Computed values

At the DFT-PBEsol level, hafnium niobium titanium nitride (HfNbTiN₃) in #107 shows a volume of 11 Å³/atom.
At the DFT-r2SCAN level, beryllium molybdenum oxide (BeMoO₄) in #82 shows a volume of 19 Å³/atom.
At the DFT-r2SCAN level, hafnium platinum antimonide (Hf₃Pt₄Sb₄) in #215 shows a volume of 23 Å³/atom.
At the r2SCAN+rVV10 level, rubidium gold sulfide (RbAu₃S₂) in #164 shows a volume of 26 Å³/atom.
At the DFT-r2SCAN level, HfNi₄Ir intermetallic in #216 shows a volume of 12 Å³/atom.
At the r2SCAN+rVV10 level, cesium strontium bromide (Cs₂SrBr₄) in #139 shows a volume of 44 Å³/atom.
At the DFT-PBE level, sodium mercury phosphide (Na₄HgP₂) in #166 shows a volume of 27 Å³/atom. Experimentally, Na4HgP2 (R-3m) has a volume of 26.32 Å³/atom (diffraction).
According to DFT-PBEsol, VFeP in F-43m has a volume of 12 Å³/atom.
According to r2SCAN+U, Rb3Cr4O12 in R3 has a volume of 16 Å³/atom.
At the GFN1-xTB (tight binding) level, SiGe in P-3m1 (+3% biaxial strain in the (0001) plane) shows a volume of 24 Å³/atom.
According to DFT-r2SCAN, BaIr2 in Fd-3m has a volume of 20 Å³/atom.
At the r2SCAN+rVV10 level, silver platinum bromide (Ag₂PtBr₅) in #2 shows a volume of 26 Å³/atom.
According to r2SCAN+rVV10, ruthenium osmium germanide (RuOsGe₃) in #116 has a volume of 15 Å³/atom.
According to DFT-PBE, hexagonal close-packed Tl (at 1 gigapascals) has a volume of 31 Å³/atom. Measurements on Tl (P63/mmc) at ambient pressure find a volume of 28.04 Å³/atom (5 K, diffraction).
According to WC, hafnium nickel germanide (HfNiGe) in #216 (-1.2% (001) biaxial strain) has a volume of 16 Å³/atom.
At the r2SCAN+rVV10 level, rubidium calcium bromide (RbCaBr₃) in #62 shows a volume of 34 Å³/atom.